{"compound": "Rb4Sr2Sb2O", "space_group": "I4/mmm, #139", "method": "HSE06", "theoretical smallest direct gap [eV]": 1.50}
{"compound": "3R-copper indium oxide", "method": "PBEsol", "atomic volume [Å³ per atom]": 14, "measured": "volume = 13.60 Å³/atom (diffraction)"}
{"compound": "TaNbMo2", "space_group": "Fm-3m", "method": "PET-MAD-S 1.6 (machine-learned potential)", "G_VRH [GPa]": 73.48, "Hill-averaged Young's modulus [GPa]": 191.2, "elastic constant C11 [GPa]": 275.1, "elastic constant C12 [GPa]": 102.8, "elastic constant C44 [GPa]": 66.08, "Poisson's ratio νH in the Hill approximation": 0.301}
{"compound": "defect chalcopyrite cadmium thioaluminate", "space_group": "I-4, #82", "method": "PBE", "electron effective mass [m0]": 0.26}
{"compound": "TlCrO3", "space_group": "Pnma", "method": "r2SCAN", "density [g/cm^3]": 9.14, "decomposition energy (negative if stable) [meV atom⁻¹]": 142, "cohesive energy per atom [eV/atom]": 4.41}
{"compound": "Rb6Po2S", "space_group": "P-3m1, #164", "method": "r²SCAN+rVV10", "atomic volume [Å³ per atom]": 48}
{"compound": "K2WO3S", "space_group": "C2/m", "method": "HSE06", "theoretical smallest direct gap [eV]": 4.64}
{"compound": "B11 TiAg", "space_group": "P4/nmm, #129", "method": "PBEsol", "a [angstrom]": 2.873, "c-axis length [angstrom]": 8.032, "density [g/cm^3]": 7.802, "mean nearest-neighbour (NN) spacing [angstrom]": 2.819, "measured": "a = 4.11 Å (tP4)"}
{"compound": "rock salt cesium bromide", "space_group": "Fm-3m, #225", "method": "LDA", "static relative permittivity": 5, "measured": "CsBr (Pm-3m): static permittivity = 6.51 (298 K, at 2 MHz)"}
{"compound": "MoSiC2", "space_group": "R3m", "method": "PBEsol", "formation energy [eV/atom]": 0.3}
{"compound": "CsKLiAlF6", "space_group": "F-43m", "method": "r2SCAN", "density [g/cm^3]": 3.85, "cohesive energy per atom [eV/atom]": 4.60}
{"compound": "GeSiO4", "space_group": "Cmmm", "system": "(100) surface, 12.1 Å film", "method": "HSE06@PBE", "theoretical Eg [eV]": 4.9}
{"compound": "α-Sr2CrO4", "space_group": "I4/mmm, #139", "method": "r²SCAN+U+rVV10", "density [g/cm^3]": 5.35, "decomposition energy (negative if stable) [meV atom⁻¹]": -16}
{"compound": "Sr2BiNbO6", "space_group": "Pc, #7", "method": "HSE06", "theoretical Eg [eV]": 3.7}
{"compound": "hexagonal WO3", "space_group": "P6/mmm", "method": "LDA", "theoretical Eg [eV]": 0.6, "measured": "WO3 (hexagonal, P6/mmm): optical gap = 3.17 eV (nanostructure, hydrothermal nanosheet film grown with 20% ethanol, UV-Vis Tauc plot)"}
{"compound": "copper(I) tetraiodomercurate(II) (Cu2HgI4)", "space_group": "P-42m, #111", "method": "LDA", "formation energy [eV/atom]": -0.6}